Computed values

- Fe5Co2 (C2/m): r2SCAN formation energy from the elements -0.1 eV per atom
- rock-salt silver(I) chloride, (001) face, 13.6 Å thick film: PBE0@PBE computed band gap 3.2 eV [measured: bulk AgCl (Fm-3m): band gap 3.33 eV (approximate)]
- tetragonal ZrH2 (112) deposited on tetragonal Nb3Si (100): r²SCAN+rVV10 work of separation 3.08 J/m², shortest nearest-neighbor distance across the interface 2.00 Å, CPD -0.36 eV
- cubic RbCl (100) deposited on cubic Si (100), coincidence cell 4: r²SCAN+rVV10 work of separation 0.302 J/m², shortest nearest-neighbor distance across the interface 2.23 Å, potential step due to the interface dipole -2.38 eV
- Sr3Ta2O8 (C2/c), at 600 K: r2SCAN a-axis lattice thermal conductivity 2.2 W m⁻¹ K⁻¹, lattice thermal conductivity along the b axis 2.0 W m⁻¹ K⁻¹, phonon thermal conductivity parallel to c 2.5 W m⁻¹ K⁻¹
- CsPu3F9 (Amm2): r2SCAN magnetization 0.65 T
- trizirconium tetranitride (Zr3N4) (Pnma): r²SCAN with spin–orbit coupling S_undoped(900 K) 133 uV/K
- La2ZnBi4 (P-4m2): r2SCAN crystal density 9.03 g/cc, ΔE vs. competing phases -6 meV/atom, E_coh 3.40 eV per atom, N(E_F) 0.31 per eV per atom
- ordered YMg0.75Cd0.25 (P4/mmm): r2SCAN σ_abs/V for a small spherical nanoparticle in water at λ = 400–700 nm 20 μm²/μm³, σ_abs/V for a small spherical nanoparticle in water at λ = 700–1350 nm 6.9 μm²/μm³
- TlIn3H4Te4 (P1): r²SCAN+D3(BJ) computed band gap 1.1 eV
- ferroelectric LN (R3c), O vacancy defect (v_{O}): DD-RSH-CAM (remark: further charges may be stable) E_ZPL (hole capture, initial charge +1) 4.77 eV, lattice relaxation energy for hole capture by the +1 charge state 1.21 eV, average phonon energy ⟨ħω⟩ for hole trapping at a defect of charge +1 78 meV, lower bound on the Huang–Rhys factor S for hole capture in charge state +1 15.6, classical barrier for nonradiative hole capture in charge state +1 2.62 eV, emission maximum assuming radiative hole capture by a center of charge +1 3.56 eV
- ordered In0.875Al0.125P (F-43m): HSE06 with spin–orbit coupling undoped Seebeck coefficient at 900 K in the density-of-states scattering model -930 uV/K
- BaMg3Sn2 (C2/m): r²SCAN with spin–orbit coupling (remark: The undoped crystal's own electrons and holes change the coefficient by 10 μV/K or more up to 10²¹ per cm³ at 300 K, up to 10²¹ at 600 K and up to 10²¹ at 900 K, and the second set's often at heavier doping and lower temperature too. Those values hang on the overlap, and on giving electrons and holes the same relaxation time. r2SCAN can close a real gap. HSE06 gives these bands no gap) n_i at 300 K 3.9e+20 cm^-3, n_i at 600 K 4.7e+20 cm^-3, n_i at 900 K 5.7e+20 cm^-3
- Co3Pt (Pm-3m): r2SCAN largest atom-resolved magnetic moment 2.12 μB, magnetization 1.52 T, absolute value of the spin polarization at E_F 67 %, FM stabilisation energy against the most favourable competing order 165 meV per magnetic atom [measured: Co3Pt (phase not stated): saturation magnetisation 1.382 T]
- Zr4AlSi (I422): r2SCAN mean atoms-in-molecules (AIM) charge on Zr 0.76 e, mean atoms-in-molecules (AIM) charge on Al -0.87 e, mean atoms-in-molecules (AIM) charge on Si -2.18 e
- β-trilithium tantalate (C2/c), under uniaxial strain of -2% in the [100] direction: r2SCAN (remark: doubtful) m_h* (harmonic average over directions) 1.873 m₀
- C13H11Cl2N (P-1): r²SCAN+rVV10 electric field gradient V_zz at N -9.03 ×10²¹ V/m², EFG asymmetry (N) 0.13, N NQCC (absolute value) 4.46 MHz, highest N NQR frequency 3.49 MHz
- CuCoO(AsO4) (Pnnm): r²SCAN+U+rVV10 computed minimum direct band gap 0.69 eV
- Y2SiO4Se (Pbcm): r2SCAN formation energy from the elements -3.3 eV per atom
- Fe2TiO4 (Imma): HSE06 unit-cell edge length a 5.863 Å, unit cell dimension b 5.952 Å, lattice parameter c 8.881 Å
- lime (calcia), (210) face, terminated by half a layer of CaO, with CaO beneath: r2SCAN surface formation energy 1.3 J/m² [measured: CaO (Fm-3m): mean surface energy 1.3 J/m²]
- YZrRh (Pmmn): r2SCAN DOS at E_F 0.74 per eV per atom
- HfPtSi (Pnma): r2SCAN imaginary part of the interband dielectric function at 0.5 eV 25, imaginary part of the interband dielectric function at 0.75 eV 19, imaginary part of the interband dielectric function at 1 eV 19, imaginary part of the interband dielectric function at 1.25 eV 23, imaginary part of the interband dielectric function at 1.5 eV 29, imaginary part of the interband dielectric function at 2 eV 23
- Cu3AsS4 (Pmn2_1), Ir substituting for As (Ir_{As}), 1-in-4 replacement: r²SCANh+SOC computed maximum bandgap in the neighbourhood of the Fermi energy 0.827 eV, computed energy separation between the highest filled and lowest empty states 0.827 eV [measured: undoped Cu3AsS4 (Pmn21): band gap 1.24 eV]